formula  space group  case  functional  remark  result  measured
orthorhombic Fe₆Ti₅Hf  Cmmm, No. 65  -  r2SCAN  -  PDOS(E_F) of hafnium 5d orbitals per eV per atom of Hf 0.11; PDOS(E_F) of titanium 3d orbitals per eV per atom of Ti 0.16; PDOS(E_F) of iron 3d orbitals per eV per atom of Fe 0.11  -
Rb2LiRuCl6  P-3m1  -  r2SCAN+rVV10 shifted to the HSE06 gap  -  calculated absorption threshold measured from the band-gap energy 0.13 eV; threshold energy for direct absorption of 10 per micrometer 4.17 eV; direct absorption coefficient at 589 nm 0.087 per μm; ideal solar conversion efficiency of a 0.5 micron thick PV cell without phonon-assisted absorption 10.6 %  -
tetragonal Bi₅In₂Ga₃  I4̄m2, No. 119  +1.6% biaxial strain parallel to (100)  r2SCAN  without LO-TO splitting  maximum zone-center phonon frequency (no LO-TO splitting) 181 1/cm  -
bismuthinite (bismuth sulfide)  Pnma, No. 62  -  LDA  -  m_e* 0.40 m_0  electron mass 0.76 m_e (polycrystal, 3.4e+19 carriers per cm³, 295 K)
rhombohedral SnPb₄Se₅  R3̄m, No. 166  -  HSE06  -  calculated minimum vertical gap between the valence and conduction bands 0.47 eV; calculated band gap with SOC 0.00 eV  -
monoclinic ScNa₄SbO₆  C2, No. 5  -  r2SCAN  -  Sc-site V_zz 2.28 ×10²¹ V/m²; asymmetry parameter η of the Sc EFG tensor 0.06; magnitude of e²qQ/h at the Sc site 12.1 MHz; Sc NQR frequency ν_NQR (highest line) 2.59 MHz; Sb-site V_zz -1.50 ×10²¹ V/m²; asymmetry parameter η of the Sb EFG tensor 0.53  -
hexagonal cadmium telluride (CdTe)  P6₄22, No. 181  H in an interstitial position (Hᵢ), in the growth environment that most promotes this defect  r2SCAN+rVV10 with HSE06 band edges  -  formation energy (E_F = E_g/2) 1.45 eV  -
monoclinic TlSbBr₄  C2/c, No. 15  -  r2SCAN+rVV10  -  avg. Bader vol. (Tl) 31.4 Å³; avg. Bader vol. (Sb) 22.3 Å³; avg. Bader vol. (Br) 36.2 Å³  -
triclinic ScAg₂Cl₇  P1̄, No. 2  -  r2SCAN+rVV10  -  largest atom-resolved magnetic moment 0.24 μB; magnetization 0.00 T; energy advantage of parallel spin alignment over the best alternative arrangement -9 meV per magnetic atom  -
tetragonal InPd₄La₂Sb₃  P4̄m2, No. 115  -  r2SCAN  -  g(E_F) 0.38 per eV per atom  -
orthorhombic Al₂CaSe₂S₂  Cccm, No. 66  -  r2SCAN  -  calculated VBM–CBM gap 3.8 eV  -
chalcopyrite copper aluminum diselenide  -  +2% biaxial strain parallel to (100)  r2SCAN  -  lowest ω_opt(Γ) (< 0 if imaginary) 65.52 1/cm; orientationally averaged electronic relative permittivity ε_r,∞ 7.004; mean long-wavelength refractive index 2.647  unstrained CuAlSe2 (I-42d): electronic permittivity 6.3 (298 K, from refractive index squared); unstrained CuAlSe2 (chalcopyrite, I-42d): refractive index 2.6